crystal & symmetry & system & method & remark & result & lab value \\
\hline
LiZnP (110) covered by Ta$_3$AlC$_2$ (0001) & - & - & r²SCAN+rVV10 with HSE06 band edges & this method failed a lab check: a barrier's change between two metals on one substrate & electron barrier 0.537 eV; hole barrier 1.32 eV & - \\
GaGeAsSe & P3m1, #156 & - & r²SCAN+rVV10 & - & quadrupole coupling size (Ge) 22.1 MHz; highest NQR line (Ge) 3.68 MHz; field gradient Vzz (As) -11.0 ×10²¹ V/m²; field gradient's asymmetry (As) 0.00; quadrupole coupling size (As) 82.7 MHz; highest NQR line (As) 41.3 MHz & - \\
Mn-Ga compound MnGa$_4$ & Pnnm, #58 & double counting: following, bands: pbesol, kelvin: 600 & PBEsol+DMFT at 600 K & - & magnetic ions' share of the states at the poorer edge of the gap by DMFT, taken as 0 if there is no gap or a wide band sets it 0.00 % & - \\
ε-dititanium nitride & P4$_2$/mnm, #136 & - & PBEsol & - & resistivity at 300 K of a square wire 8 nm wide 17.9 μΩ cm & - \\
BiCd$_2$O$_2$(AsO$_4$) & Cmc2$_1$, #36 & - & r²SCAN's bands fitted to HSE06's (with spin-orbit coupling) & - & band gap of the bands used, in HSE06 with spin-orbit coupling 3.65 eV & - \\
Ag-In-Ga compound Ag$_3$In$_8$Ga & Pm$\bar{3}$m, #221 & - & r2SCAN & - & volume 24.3 Å³ per atom & - \\
potassium ruthenium oxide K$_4$RuO$_5$ & C2, #5 & - & r2SCAN & - & hole mass (along b) 16 m_e & - \\
ZnTe & F-43m & - & r2SCAN & - & formation energy -0.57 eV per atom & formation enthalpy -119.2 kJ/mol, or -0.6177 eV/atom (experimental value from handbooks) \\
Sc-Rh-Al compound Sc$_3$Rh$_4$Al & R$\bar{3}$m, #166 & - & r2SCAN & - & electrons per atom (filled shells, Sc 3d) 1.8; band centre from the Fermi level (filled shells, Sc 3d) -2.87 eV; electrons per atom (filled shells, Rh 4d) 8.4; band centre from the Fermi level (filled shells, Rh 4d) -3.01 eV; electrons per atom (filled shells, Al 3p) 2.2; band centre from the Fermi level (filled shells, Al 3p) -3.59 eV & - \\
La-Pd-Al compound La$_2$Pd$_6$Al & P$\bar{3}$m1, #164 & (10$\bar{1}$0) surface plane, thickness t = 19.8 Å & HSE12s & - & density of states within about 0.2 eV of the Fermi level 0.294 states/eV per atom & - \\
lead bismuth vanadium oxide Pb$_3$BiV$_3$O$_{12}$ & Cc, #9 & - & PBEsol & - & lattice constant a 10.746 Å; lattice constant b 15.194 Å; lattice constant c 9.302 Å; cell angle β 125.29 degrees & - \\
Co-Ni-Cu compound Co$_2$Ni$_4$Cu & R$\bar{3}$m, #166 & - & r2SCAN & - & absorption of a small sphere in water (400 to 700 nm) 14 μm²/μm³; absorption of a small sphere in water (700 to 1350 nm) 3.4 μm²/μm³ & - \\
monoclinic hafnium fluoride & - & (001) surface plane & r2SCAN & - & surface energy 0.54 J/m² & - \\
magnesium scandium indium telluride MgScInTe$_3$ & Cmcm, #63 & - & r²SCAN+rVV10 & - & elastic constant (C11) 61.7 GPa; elastic constant (C12) 20.7 GPa; elastic constant (C13) 18.7 GPa; elastic constant (C22) 38.7 GPa; elastic constant (C23) 12.2 GPa; elastic constant (C33) 64.3 GPa & - \\
Ag$_2$(NO$_3$)Br & Pnma, #62 & interstitial H & HSE06 & By its imaginary polar vibration the perfect crystal would distort at 0 K, and these numbers are for the undistorted form & transition level above valence band (+1/-1) 2.08 eV; transition level below conduction band (+1/-1) 1.04 eV & - \\
strontium zirconium phosphide SrZrP$_2$ & R$\bar{3}$m, #166 & - & r2SCAN & - & resistivity times mean free path along worst axis 109 ×10⁻¹⁶ Ω m² & - \\
CrPt8Ga2 & C2/m & - & r2SCAN & - & field gradient's asymmetry (Cr) 0.48; field gradient Vzz (Ga) -5.51 ×10²¹ V/m²; field gradient's asymmetry (Ga) 0.45 & - \\
Ta-V-Mo compound Ta$_3$V$_2$Mo$_3$ & Immm, #71 & - & r2SCAN & - & nearest neighbours (V–Mo) 2.55 Å; nearest neighbours (Ta–V) 2.74 Å; nearest neighbours (Ta–Mo) 2.76 Å & - \\
titanium tantalum sulfide TiTa$_4$S$_{10}$ & R3m, #160 & - & r²SCAN+rVV10 & - & magnetic moment 0.18 μB per atom & - \\
W-Ru compound WRu$_3$ & P6$_3$/mmc, #194 & - & r2SCAN & - & volume 14.0 Å³ per atom & - \\
magnesium manganese tantalum oxide Mg$_2$MnTaO$_6$ & P2$_1$/m, #11 & - & r²SCAN+U & - & mean Bader charge (Mg) 1.77 e; mean Bader charge (Mn) 1.85 e; mean Bader charge (Ta) 3.00 e; mean Bader charge (O) -1.40 e & - \\
titanium tantalum germanide TiTaGe$_2$ & Pmmm, #47 & - & PET-OMAD-S (machine-learned potential) & - & formation energy -0.29 eV per atom & - \\
Y-Rh-Ag compound Y$_4$Rh$_3$Ag & P4/mmm, #123 & - & r2SCAN & - & field gradient Vzz (Ag) 1.87 ×10²¹ V/m²; field gradient's asymmetry (Ag) 0.00 & - \\
SrCaPd2Zn & Imm2 & - & r2SCAN & - & nearest neighbours (Pd–Zn) 2.60 Å; nearest neighbours (Sr–Pd) 3.09 Å; nearest neighbours (Ca–Pd) 3.12 Å & - \\
Hf-Ti-Sn compound HfTi$_2$Sn & Cmcm, #63 & - & r2SCAN & - & calculated band gap with spin-orbit coupling 0.00 eV & - \\
LaMg2Pd2 & I4/mmm & - & r2SCAN & - & states at the Fermi level per eV per atom of its element (La 5d) 0.82; states at the Fermi level per eV per atom of its element (La 4f) 0.087; states at the Fermi level per eV per atom of its element (Pd 4d) 0.12 & - \\
Rb$_2$CdGeCl$_6$ & Fm$\bar{3}$m, #225 & - & r²SCAN+rVV10 & - & electrons per atom (filled shells, Rb 4p) 6.0; band centre from the valence band top (filled shells, Rb 4p) -10.29 eV; electrons per atom (filled shells, Cd 4d) 10; band centre from the valence band top (filled shells, Cd 4d) -8.06 eV; electrons per atom (filled shells, Ge 4s) 1.9; band centre from the valence band top (filled shells, Ge 4s) -5.95 eV & - \\
NiTa2O6 & P42/mnm & - & r2SCAN & - & density 8.45 g/cm³; energy above competing phases -32 meV/atom; cohesive energy 6.87 eV/atom & - \\
BaSrNi2Zn2Si2Ge2 & C222 & 1 + 1 superlattice & PBEsol & - & density of states within about 0.4 eV of the Fermi level 0.454 states/eV per atom & - \\
Rh3S8 & R-3 & - & r2SCAN & - & elastic constant (C11) 188 GPa; elastic constant (C12) 66.8 GPa; elastic constant (C13) 72.5 GPa; elastic constant (C33) 169 GPa; elastic constant (C44) 81.0 GPa; elastic constant (C14) 16.0 GPa & - \\
Ti-Ru-Ag-Al compound TiRu$_2$AgAl$_2$ & Cmmm, #65 & - & r2SCAN & - & formation energy -0.52 eV per atom & - \\
K3TlCl4 & I4/mmm & - & r²SCAN+rVV10 & - & electrons per atom (filled shells, K 3p) 6.0; band centre from the valence band top (filled shells, K 3p) -12.52 eV; electrons per atom (filled shells, Tl 6s) 1.9; band centre from the valence band top (filled shells, Tl 6s) -3.52 eV; electrons per atom (filled shells, Tl 6p) 0.8; electrons per atom (filled shells, Cl 3p) 5.7 & - \\